First-principles data

When an Ag-on-Pt substitution (Ag_Pt) in 1T-platinum ditelluride (1 out of 9) is calculated with r2SCAN, the a-axis length is 4.068 Å, the cell length c is 5.468 Å, the avg. dopant–NN distance (6 neighbors) is 2.847 Å and the change in average atomic volume is -0.090 %.
When NaPuCO₅ (P6₃/mmc, hexagonal) (+3.6% equibiaxial strain in (112̄0)) is calculated with PBEsol, the a-axis length is 5.134 Å, the cell length c is 9.636 Å, the mass density is 5.564 g/cm3, the mean NN distance is 1.681 Å, the shortest Na–neighbor distance in the first coordination shell is 2.894 Å and the maximum first-shell Na–neighbour separation r_max is 3.113 Å.
When ordered Ga₀.₆₂₅Al₀.₃₇₅Sb (Amm2, orthorhombic) is calculated with r2SCAN, the a-axis length is 4.353 Å, the lattice parameter b is 17.41 Å, the cell length c is 12.31 Å, the mass density is 5.000 g/cm3 and the mean NN distance is 2.661 Å.
We ran PBE on NiSO4 (Cmcm) and found that its a-axis length is 5.201 Å, its lattice parameter b is 7.971 Å and its cell length c is 6.438 Å. Experiment gives it a = 5.155, b = 7.842, c = 6.338 Å (diffraction, on the paper's own axes).
We ran HSE06+D3 on Cl (elemental chlorine) (Pbca, orthorhombic) (at p = 4 GPa) and found that its a-axis length is 6.766 Å, its lattice parameter b is 6.660 Å, its cell length c is 8.202 Å, its mass density is 2.548 g/cm3, its mean NN distance is 1.964 Å and its shortest Cl–neighbor distance in the first coordination shell is 1.964 Å. Measurements on Cl2 (solid, Cmce) at ambient pressure find a density of 2.09 g/cm³ (113 K, macroscopic).
When Sr₄V₂O₄(Se₂O₅)(SeO₃)₄ (Fdd2, orthorhombic) is calculated with vdW-DF2, the a-axis length is 12.446 Å, the lattice parameter b is 25.857 Å and the cell length c is 13.173 Å. When it is measured, a = 12.158, b = 25.161 Å (single crystal, 296 K, single-crystal X-ray diffraction, on the paper's own axes).
When Sr2ZnAsBi (Cmc21) is calculated with r2SCAN, the a-axis length is 4.475 Å, the lattice parameter b is 18.77 Å and the cell length c is 7.408 Å.
We ran r2SCAN+D3(BJ) on the niobium molybdenum selenide Nb₂Mo₃Se₁₀ (Cm, monoclinic) (-1.2% equibiaxial strain in (001)) and found that its a-axis length is 12.79 Å, its lattice parameter b is 3.326 Å, its cell length c is 15.06 Å, its mass density is 6.814 g/cm3, its mean NN distance is 2.541 Å and its shortest Nb–neighbor distance in the first coordination shell is 2.531 Å.
We ran HSE06 on β-tungstic oxide (Pbcn, orthorhombic) and found that its a-axis length is 7.589 Å, its lattice parameter b is 7.701 Å, its cell length c is 7.551 Å, its mass density is 6.979 g/cm3, its mean NN distance is 1.774 Å and its shortest W–neighbor distance in the first coordination shell is 1.761 Å. Experiment gives it a density of 7.16 g/cm³ (rhombic).
We ran B3LYP on ZrSiS (zirconium silicon sulfide) (P4/nmm, tetragonal) and found that its a-axis length is 3.593 Å and its cell length c is 8.169 Å. Experimentally, it has a = 3.545, c = 8.058 Å (tetragonal PbFCl type, single crystal, 293 K, single-crystal X-ray diffraction).
When Ni₃S₂ (nickel subsulphide) (R32, rhombohedral) is calculated with r2SCAN, the a-axis length is 5.674 Å, the cell length c is 7.057 Å, the mass density is 6.081 g/cm3, the mean NN distance is 2.235 Å and the shortest interatomic contact is 2.235 Å. In experiments on Ni3S2 (R32), a = 5.74, c = 7.139 Å (heazlewoodite) and the density is 5.82 g/cm³ (heazlewoodite, measured specific gravity, natural mineral).
When the niobium cobalt tin antimonide Nb₈Co₄SnSb₃ (Cm, monoclinic) (-3.6% equibiaxial strain in (100)) is calculated with r2SCAN, the a-axis length is 11.11 Å, the lattice parameter b is 7.116 Å, the cell length c is 7.555 Å, the mass density is 8.893 g/cm3, the mean NN distance is 2.486 Å and the shortest Sb–neighbor distance in the first coordination shell is 2.444 Å.
When SrBaHfVO₆ (F4̄3m, cubic) (FM state) is calculated with PBEsol, the a-axis length is 7.983 Å, the mass density is 7.187 g/cm3 and the mean NN distance is 2.122 Å.
We ran PBEsol on the palladium platinum germanide PdPtGe (P4/nmm, tetragonal) and found that its a-axis length is 3.828 Å, its cell length c is 6.375 Å, its mass density is 13.30 g/cm3, its mean NN distance is 2.437 Å and its mean Ge–neighbor distance (9 nearest neighbors) is 2.632 Å.
We ran r2SCAN on In₃PAs₂ (Imm2, orthorhombic) and found that its a-axis length is 4.271 Å, its lattice parameter b is 12.81 Å, its cell length c is 6.037 Å, its mass density is 5.281 g/cm3 and its mean NN distance is 2.588 Å.
When the potassium palladium cobalt sulfide K₂Pd₂CoS₄ (Fmmm, orthorhombic) (FM state) is calculated with PBEsol, the a-axis length is 6.229 Å, the lattice parameter b is 9.791 Å, the cell length c is 13.05 Å, the mass density is 3.991 g/cm3 and the mean NN distance is 2.481 Å.
We ran r2SCAN-L on pyrite-type platinum diantimonide (Pa3̄, cubic) and found that its a-axis length is 6.548 Å. In the lab, it shows a = 6.428 Å.
When CaCuO2 (Cmmm) (at 4 GPa) is calculated with r2SCAN, the a-axis length is 5.356 Å, the lattice parameter b is 10.93 Å, the cell length c is 3.097 Å, the mass density is 4.969 g/cm3, the mean NN distance is 2.045 Å and the shortest Ca–neighbor distance in the first coordination shell is 2.399 Å.
When the bismuth vanadium fluoride BiVF₆ (R3̄, rhombohedral) is calculated with HSE06 (remark: doubtful: two programs disagree under PBEsol), the a-axis length is 5.736 Å and the cell length c is 14.54 Å.
When ZrSe₃ (zirconium triselenide) (P2₁/m, monoclinic) (uniaxial strain ∥ [010]: +2%) is calculated with r2SCAN+D3(BJ), the a-axis length is 5.410 Å, the lattice parameter b is 3.834 Å, the cell length c is 9.421 Å, the mass density is 5.625 g/cm3, the mean NN distance is 2.544 Å and the shortest Se–neighbor distance in the first coordination shell is 2.343 Å. Measurements on ZrSe3 (P21/m) find a = 5.415, b = 3.753, c = 9.473 Å (295 K, powder X-ray diffraction, on the paper's own axes).
We ran HSE06 on B1 lead monoselenide (uniaxial strain ∥ [111]: -3.6%) and found that its a-axis length is 6.150 Å, its mass density is 8.183 g/cm3, its mean NN distance is 3.075 Å, its shortest Pb–neighbor distance in the first coordination shell is 3.075 Å, its maximum first-shell Pb–neighbour separation r_max is 3.075 Å and its mean strain normal to the load axis is 1.248 %. In the lab, unstrained PbSe (Fm-3m) shows a = 6.147 Å (300 K) and a density of 8.1 g/cm³ (300 K).
We ran r2SCAN on the lead cadmium sulfide Pb₃CdS₄ (P4/mmm, tetragonal) (P4mm configuration) and found that its a-axis length is 4.168 Å, its cell length c is 11.63 Å, its mass density is 7.088 g/cm3 and its mean NN distance is 2.792 Å.
We ran r2SCAN on the tantalum molybdenum nitride Ta₂MoN₃ (R32, rhombohedral) and found that its a-axis length is 5.058 Å, its cell length c is 8.567 Å, its mass density is 13.12 g/cm3 and its mean NN distance is 2.201 Å.
When CoBr₂ (cobalt dibromide) (P3̄m1, trigonal) is calculated with revPBE+D3 (remark: D3 may have made this false), the a-axis length is 3.690 Å and the cell length c is 5.925 Å. In the lab, CoBr2 (P-3m1) shows a = 3.69 Å.
When the Ni-Cu-Ag compound NiCu₃Ag₂ (P3̄m1, trigonal) (uniaxial strain ∥ [0001]: -1%) is calculated with r2SCAN, the a-axis length is 2.699 Å, the cell length c is 12.64 Å, the mass density is 9.679 g/cm3, the mean NN distance is 2.577 Å, the shortest Ag–neighbor distance in the first coordination shell is 2.699 Å and the maximum first-shell Ag–neighbour separation r_max is 2.710 Å.
When BaTa₂Se₂S₄ (Cm, monoclinic) (at p = 0.5 GPa) is calculated with HSE06, the a-axis length is 11.82 Å, the lattice parameter b is 4.709 Å, the cell length c is 9.499 Å, the mass density is 5.255 g/cm3, the mean NN distance is 2.421 Å and the shortest Ta–neighbor distance in the first coordination shell is 2.246 Å.
When Tl₂Ga₂S₃Te (Pm, monoclinic) is calculated with r2SCAN, the a-axis length is 5.041 Å, the lattice parameter b is 3.950 Å, the cell length c is 10.43 Å, the mass density is 6.177 g/cm3, the mean NN distance is 2.498 Å and the mean Te–neighbor distance (6 nearest neighbors) is 3.190 Å.
When the Ti-Au-Sn compound TiAu₆Sn (C2/m, monoclinic) (+1.5% equibiaxial strain in (001)) is calculated with r2SCAN, the a-axis length is 9.245 Å, the lattice parameter b is 4.244 Å, the cell length c is 8.231 Å, the mass density is 15.47 g/cm3, the mean NN distance is 2.837 Å and the shortest Au–neighbor distance in the first coordination shell is 2.816 Å.
When an Y-on-Tb substitution (Y_Tb) in terbium cobalt carbide TbCoC (P4₂/mmc, tetragonal) (25% Y-doped) is calculated with PBEsol, the a-axis length is 3.569 Å, the cell length c is 6.804 Å, the avg. dopant–NN distance (4 neighbors) is 2.477 Å and the change in average atomic volume is 0.521 %.
We ran r2SCAN+D3(BJ) on C₁₆H₁₁ClO (P1, triclinic) and found that its a-axis length is 3.826 Å, its lattice parameter b is 6.416 Å, its cell length c is 12.08 Å, its mass density is 1.472 g/cm3, its mean NN distance is 1.168 Å and its shortest O–neighbor distance in the first coordination shell is 1.226 Å. Experiment gives C16H11ClO (P1) a = 3.865, b = 6.523, c = 12.17 Å (single crystal, 100 K, single-crystal X-ray diffraction, on the paper's own axes).
We ran r2SCAN on α-germanium(II) telluride (R3m, rhombohedral) and found that its a-axis length is 4.189 Å and its cell length c is 11.040 Å. When it is measured, a = 4.19, c = 10.6 Å (rhombohedrally distorted NaCl type).
We ran r2SCAN on the rhodium iridium telluride RhIr₂Te₆ (C2/m, monoclinic) and found that its a-axis length is 20.04 Å, its lattice parameter b is 4.027 Å, its cell length c is 5.410 Å and its cell angle beta (conventional cell) is 90.30 °.